Crystal  Symmetry  System  experiment  Functional  Result
ZrSSe  P-3m1  sheet, 2 layers  -  rSCAN  surface ionization energy 6.11 eV
K2AgZnF6  I4/m  bands: r2scan  -  constrained RPA (on r2SCAN's bands without spin)  cRPA Hubbard U for the frontier d bands 3.0 eV; U_cRPA/W for the frontier d states 5.39; energy cost of moving an electron between two ions divided by the hopping broadening of its orbitals 5.49
HfSnS4(100) surface  P2_1  12.4 Å film  -  HSE06@PBE  computed Eg 1.36 eV
K2OsBr6  P21/c  -  -  r2SCAN+rVV10  computed Eg 0.37 eV
Lu2TiO5  C2/m  -  -  r2SCAN  energy above the convex hull of competing phases 20 meV atom⁻¹
Na2MnO3  C2/m  -  -  PBE  ΔEf -1.72 eV per atom
KOH·5H2O  P1  -  -  r2SCAN+rVV10  volume 8.0 A^3/atom
mercuric telluride  P6_3mc  -  HgTe (F-43m): volume = 34.01 Å³/atom (diffraction)  Stillinger-Weber (force field)  volume 33.7 A^3/atom
nickel monosilicide(010) surface  Pmmn  8.2 Å film  -  PBEsol  γ_surf 1.91 J/m²
PdZrSe2  P3m1  -  -  r2SCAN  volume 22.2 A^3/atom
Na2CuMnCl6  P2_1/c  -  -  r2SCAN+rVV10  net spin moment 0.00 Bohr magnetons per atom
Mg2Mn3O8  R-3m  -  -  r2SCAN+U  volume 10.2 A^3/atom